Calculated properties

HSE06 gives Sc3As2S [Immm, no. 71] a volume of 19.4 Å³/atom. r2SCAN predicts that ZnCuPt4 [P4/mmm, no. 123] has an interband ε2 (3 eV) of 11 and an interband ε2 (5 eV) of 5.6. G0W0 with the Wannier-Mott model (from r²SCAN) gives monoclinic PdSe2 (remark: with the binding by the Wannier-Mott model) a computed optical gap by G0W0 and the Bethe-Salpeter equation of 0.34 eV and an energy of the lowest direct exciton by G0W0 and the Bethe-Salpeter equation of 0.40 eV. Experiment gives PdSe2 (layered pentagonal, Pbca) a band gap of 0.5 eV (optical transmission and reflection). r2SCAN predicts that Ni3Zr3Sb4 [I-43d, no. 220] has an elastic constant (C11) of 230 GPa, an elastic constant (C12) of 78.2 GPa and an elastic constant (C44) of 65.0 GPa. HSE06 predicts that BaSb2As [C2/m, no. 12] has a computed band gap of 0.00 eV. HSE06 gives FeCa2O3Br [P4/nmm, no. 129] a computed band gap of 3.88 eV. rVV10 gives PtZrTiSe6 [P312, no. 149] a lowest optical phonon at the zone centre (negative if imaginary) of -54.27 cm⁻¹. r2SCAN gives zinc-blende InP [F-43m] (on the r2SCAN+D4 structure) an electronic permittivity of 9.63. In the lab, InP (F-43m) shows an electronic permittivity of 9.6 (300 K).